hexagonal NbB₂
functional: PET-OMAD-S (machine-learned potential)
G_VRH: 184.1 GPa
polycrystalline Young's modulus (Hill): 444.4 GPa
c11: 523.2 GPa
c12: 99.28 GPa
c13: 175.4 GPa
c33: 344.3 GPa
measured: Young's modulus 637 GPa (298 K)

rhombohedral ZnSiN₂ [R-3m, no. 166], +1% biaxial strain in the (11-20) plane
functional: DFT-PBEsol
G_VRH: 113.5 GPa
polycrystalline Young's modulus (Hill): 293.3 GPa
strain energy: 2.568 meV/atom
avg. in-plane stress (+ = tension): 5.583 GPa
Poisson's ratio (Voigt–Reuss–Hill average): 0.292

B20 OsSi
functional: DFT-PBEsol
G_VRH: 84.02 GPa
polycrystalline Young's modulus (Hill): 225.1 GPa
c11: 275.4 GPa
c12: 212.8 GPa
c44: 158.6 GPa

cubic Ga₂Al [Fm-3m, no. 225]
functional: WC
G_VRH: 3.01 GPa
polycrystalline Young's modulus (Hill): 8.89 GPa
c11: 63.22 GPa
c12: 57.79 GPa
c44: 3.23 GPa
Poisson's ratio (Voigt–Reuss–Hill average): 0.475

rhombohedral AlBP₂ [R3m, no. 160]
functional: DFT-PBEsol
G_VRH: 72.19 GPa
polycrystalline Young's modulus (Hill): 177.2 GPa
c11: 198.2 GPa
c12: 48.23 GPa
c13: 52.94 GPa

SrCa2NSb [P4/mmm]
functional: PET-OMAD-S (machine-learned potential)
G_VRH: 47.84 GPa
polycrystalline Young's modulus (Hill): 111.5 GPa
Γ-point frequency of the computational cell's topmost phonon branch: 316.0 1/cm
Poisson's ratio (Voigt–Reuss–Hill average): 0.165
longitudinal acoustic velocity (polycrystalline average): 5.306 km/s
aggregate shear-wave velocity V_S: 3.361 km/s

rhombohedral AlGaN₂ [R3m, no. 160]
functional: PET-OMAD-S (machine-learned potential)
G_VRH: 107.3 GPa
polycrystalline Young's modulus (Hill): 270.5 GPa
c11: 361.5 GPa
c12: 116.8 GPa
c13: 85.98 GPa
c33: 391.9 GPa

monoclinic B₂Nb₂S₇O [Cm, no. 8]
functional: MACE-MPA-0 (machine-learned potential)
G_VRH: 26.07 GPa
polycrystalline Young's modulus (Hill): 69.52 GPa
Γ-point frequency of the computational cell's topmost phonon branch: 981.6 1/cm
ΔH_mix relative to BNbO₄ (I41/amd) and BNbS₄ (I41/amd): 89.23 meV/atom
Poisson's ratio (Voigt–Reuss–Hill average): 0.333
longitudinal acoustic velocity (polycrystalline average): 5.442 km/s

rhombohedral GeTe, +1% biaxial strain in the (11-20) plane
functional: DFT-PBEsol
G_VRH: 30.86 GPa
polycrystalline Young's modulus (Hill): 73.71 GPa
strain energy: 1.555 meV/atom
avg. in-plane stress (+ = tension): 0.927 GPa
Poisson's ratio (Voigt–Reuss–Hill average): 0.194
measured: unstrained GeTe (R3m): shear modulus 20 GPa (resonant ultrasound spectroscopy at room temperature), Young's modulus 50.9 GPa (resonant ultrasound spectroscopy at room temperature); unstrained GeTe (rhombohedral, R3m): Poisson's ratio 0.25 (ceramic, 300 K, derived from ultrasonic sound velocities)

galena (PbS)
functional: DFT-PBEsol
G_VRH: 33.25 GPa
polycrystalline Young's modulus (Hill): 84.30 GPa
c11: 149.4 GPa
c12: 15.93 GPa
c44: 20.02 GPa
measured: shear modulus 34.3 GPa (treated as isotropic solid), Young's modulus 83.3 GPa (galena), C11 124 GPa (galena, 298 K), C12 29.8 GPa (300 K), C44 24.8 GPa (cubic)

cubic AuGe₂ [Fm-3m, no. 225]
functional: PET-MAD-S 1.6 (machine-learned potential)
G_VRH: 15.63 GPa
polycrystalline Young's modulus (Hill): 44.50 GPa
c11: 129.5 GPa
c12: 81.83 GPa
c44: 11.71 GPa
Poisson's ratio (Voigt–Reuss–Hill average): 0.424

cubic Sn₃Ge₅ [P-43m, no. 215]
functional: DFT-PBEsol
G_VRH: 33.69 GPa
polycrystalline Young's modulus (Hill): 84.22 GPa
c11: 88.49 GPa
c12: 39.93 GPa
c44: 41.95 GPa
Poisson's ratio (Voigt–Reuss–Hill average): 0.250

rock salt GaAs [Fm-3m, no. 225]
functional: PET-OMat-S (machine-learned potential)
G_VRH: 19.54 GPa
polycrystalline Young's modulus (Hill): 52.86 GPa
c11: 137.3 GPa
c12: 20.78 GPa
c44: 7.39 GPa
Poisson's ratio (Voigt–Reuss–Hill average): 0.352
measured: GaAs (F-43m): shear modulus 46.6 GPa, Young's modulus 124 GPa; GaAs (sphalerite, F-43m): Poisson's ratio 0.29

hexagonal TaNb₃N₄ [P-6m2, no. 187]
functional: PET-OMat-S (machine-learned potential)
G_VRH: 177.0 GPa
polycrystalline Young's modulus (Hill): 450.8 GPa
c11: 555.9 GPa
c12: 233.1 GPa
c13: 197.2 GPa
c33: 614.6 GPa

GaN, -2% biaxial strain in the (0001) plane
functional: DFT-PBEsol
G_VRH: 107.8 GPa
polycrystalline Young's modulus (Hill): 277.2 GPa
c11: 377.8 GPa
c12: 160.0 GPa
c13: 108.2 GPa
measured: unstrained GaN (P63mc): shear modulus 118 GPa; unstrained GaN (wurtzite, P63mc): Young's modulus 287 GPa, C11 390 GPa, C12 145 GPa (single crystal, bulk), C13 106 GPa (single crystal, bulk)

rhombohedral LiSbTe₂ [R-3m, no. 166]
functional: PET-OMAD-S (machine-learned potential)
G_VRH: 22.08 GPa
polycrystalline Young's modulus (Hill): 53.33 GPa
c11: 61.21 GPa
c12: 17.76 GPa
c13: 16.54 GPa
c33: 50.69 GPa

tetragonal In₂BPAs₂ [I-4m2, no. 119]
functional: DFT-PBEsol
G_VRH: 34.28 GPa
polycrystalline Young's modulus (Hill): 89.21 GPa
c11: 114.3 GPa
c12: 45.67 GPa
c13: 56.75 GPa
c33: 130.7 GPa

tetragonal WVGe₄ [P4/mmm, no. 123]
functional: MACE-MPA-0 (machine-learned potential)
G_VRH: 105.4 GPa
polycrystalline Young's modulus (Hill): 251.0 GPa
c11: 250.9 GPa
c12: 94.88 GPa
c13: 62.34 GPa
c33: 277.2 GPa

monoclinic MoNbTi₂C₄ [P2/m, no. 10]
functional: PET-MAD-S 1.6 (machine-learned potential)
G_VRH: 154.4 GPa
polycrystalline Young's modulus (Hill): 384.1 GPa
Poisson's ratio (Voigt–Reuss–Hill average): 0.244
longitudinal acoustic velocity (polycrystalline average): 8.317 km/s
aggregate shear-wave velocity V_S: 4.840 km/s
Debye temperature derived from elastic moduli: 730.6 K

alpha-quartz SiO₂ [P3₁21, no. 152]
functional: DFT-PBEsol
G_VRH: 39.72 GPa
polycrystalline Young's modulus (Hill): 82.39 GPa
c11: 75.26 GPa
c12: 2.89 GPa
c13: 5.82 GPa
measured: shear modulus 29.47 GPa (quartz, single crystal, AT-cut plate, thickness-shear mode), Young's modulus 75.8 GPa (quartz, single crystal, whisker, 2-10 micron), C11 86.8 GPa (α-quartz, single crystal, 293 K, ultrasonic), C12 7.04 GPa (quartz, trigonal, single crystal, 298 K), C13 11.91 GPa (quartz, trigonal, single crystal, 298 K)

α-Zr₂N₂S, +3% biaxial strain in the (0001) plane
functional: DFT-PBEsol
G_VRH: 77.92 GPa
polycrystalline Young's modulus (Hill): 197.3 GPa
c11: 235.3 GPa
c12: 100.5 GPa
c13: 90.20 GPa

tetragonal PdNi [I4₁/amd, no. 141]
functional: PET-OMat-S (machine-learned potential)
G_VRH: 55.34 GPa
polycrystalline Young's modulus (Hill): 150.3 GPa
c11: 208.1 GPa
c12: 170.9 GPa
c13: 146.3 GPa
c33: 238.0 GPa

hexagonal ScSe [P6₃/mmc, no. 194]
functional: PET-OMAD-S (machine-learned potential)
G_VRH: 40.77 GPa
polycrystalline Young's modulus (Hill): 105.0 GPa
c11: 116.5 GPa
c12: 44.10 GPa
c13: 78.41 GPa
c33: 125.8 GPa

BaHI [P4/nmm]
functional: PET-OMAD-S (machine-learned potential)
G_VRH: 15.97 GPa
polycrystalline Young's modulus (Hill): 39.75 GPa
c11: 46.84 GPa
c12: 20.46 GPa
c13: 17.60 GPa
c33: 32.72 GPa

monoclinic InNaSe₂ [C2/m, no. 12]
functional: DFT-PBEsol
G_VRH: 25.18 GPa
polycrystalline Young's modulus (Hill): 62.97 GPa
Γ-point frequency of the computational cell's topmost phonon branch: 201.2 1/cm
Poisson's ratio (Voigt–Reuss–Hill average): 0.250
longitudinal acoustic velocity (polycrystalline average): 3.829 km/s
aggregate shear-wave velocity V_S: 2.210 km/s

orthorhombic BiAgS [Pnma, no. 62]
functional: PET-OMat-S (machine-learned potential)
G_VRH: 6.75 GPa
polycrystalline Young's modulus (Hill): 18.96 GPa
Poisson's ratio (Voigt–Reuss–Hill average): 0.404
longitudinal acoustic velocity (polycrystalline average): 2.512 km/s
aggregate shear-wave velocity V_S: 1.007 km/s
Debye temperature derived from elastic moduli: 110.5 K

cristobalite-like BPO₄, +1% biaxial strain in the (001) plane
functional: DFT-PBEsol
G_VRH: 58.88 GPa
polycrystalline Young's modulus (Hill): 130.0 GPa
c11: 144.6 GPa
c12: -40.18 GPa
c13: 40.63 GPa

body-centered cubic Sr
functional: PET-OMAD-S (machine-learned potential)
G_VRH: 8.05 GPa
polycrystalline Young's modulus (Hill): 19.63 GPa
c11: 15.67 GPa
c12: 9.59 GPa
c44: 15.09 GPa
Poisson's ratio (Voigt–Reuss–Hill average): 0.218
measured: Sr (fcc, Fm-3m): Young's modulus 15.7 GPa (300 K, annealed); Sr (α (A1), Fm-3m): shear modulus 6.03 GPa (298 K), Poisson's ratio 0.28 (298 K)

NaCl-type KI
functional: DFT-PBEsol
G_VRH: 6.27 GPa
polycrystalline Young's modulus (Hill): 16.15 GPa
c12: 3.49 GPa
c44: 3.44 GPa
Γ-point frequency of the computational cell's topmost phonon branch: 109.9 1/cm
Poisson's ratio (Voigt–Reuss–Hill average): 0.288
measured: shear modulus 6.21 GPa, Young's modulus 15.34 GPa (NaCl structure, polycrystal, 298 K, Voigt-Reuss-Hill average of single-crystal constants, from single-crystal elastic constants), C12 4.3 GPa (cubic, single crystal, 298 K), C44 3.7 GPa (cubic, single crystal, 298 K), Poisson's ratio 0.288 (rock salt, single crystal, 298 K, Hill average of single-crystal constants, ultrasonic pulse)

tetragonal RuTaN [P4/nmm, no. 129]
functional: PET-OMat-S (machine-learned potential)
G_VRH: 161.2 GPa
polycrystalline Young's modulus (Hill): 407.0 GPa
c11: 493.2 GPa
c12: 244.8 GPa
c13: 158.9 GPa
c33: 465.7 GPa

InGa2AlAs4 [I-42m]
functional: DFT-PBEsol
G_VRH: 37.06 GPa
polycrystalline Young's modulus (Hill): 93.64 GPa
c11: 98.90 GPa
c12: 48.82 GPa
c13: 49.20 GPa

RbBi2 [Fd-3m]
functional: PET-OMAD-S (machine-learned potential)
G_VRH: 12.35 GPa
polycrystalline Young's modulus (Hill): 32.63 GPa
c11: 45.85 GPa
c12: 22.59 GPa
c44: 12.86 GPa
Poisson's ratio (Voigt–Reuss–Hill average): 0.321